Task: estimate the r2SCAN with HSE06 band edges result for Be on the Si site in tetragonal Cu$_2$BeSiS$_4$ (I-42m) (growth conditions most conducive to defect formation).
Answer: formation energy in the -2 charge state with the Fermi level at the valence band maximum 3.31 eV

Task: estimate the r2SCAN meta-GGA result for BaEuAl4O8 (Imm2).
Answer: convex hull distance ΔE$_{hull}$ 0.0 meV per atom, cohesive energy 6.27 eV atom⁻¹ and calculated density 4.52 g/cm³

Q: What does PET-MAD-S 1.6 (machine-learned potential) give for the (110) surface of CaScHf2N4 (Imma) (11.4 Å film)?
A: The surface energy σ is 1.2 J/m².

Q: What does r2SCAN with HSE06 band edges give for Pr on Li's site in LiAlGe (F-43m) (remark: further charges may be stable)?
A: The number of unpaired non-4f electrons (q = +2) is 0.00, the number of unpaired non-4f electrons (q = +1) is 1 and the number of unpaired non-4f electrons (q = 0) is 0.00.

Task: estimate the r2SCAN+rVV10 result for cubic Rb$_2$Se(111) on cubic ZrO$_2$(111), lattice match 2.
Answer: ideal work of separation (W$_{sep}$) 0.214 J/m², shortest nearest-neighbor distance across the interface 2.98 angstrom and interface dipole barrier -0.565 eV

Task: estimate the r2SCAN meta-GGA result for trigonal BaGaGeH (P3m1).
Answer: specific heat at constant volume at 298 K 0.275 J/g·K

When PtGe (Pnma) is measured, the volume is 16.14 Å³/atom (diffraction).
Q: What does HSE06 hybrid DFT give for hexagonal PtGe (P6$_3$/mmc)?
A: The V/N is 17 Å³/atom.

Task: estimate the r2SCAN+U result for trigonal Fr$_3$Ce(PO$_4$)$_2$ (P-3m1).
Answer: μ$_{0M}$ 0.043 T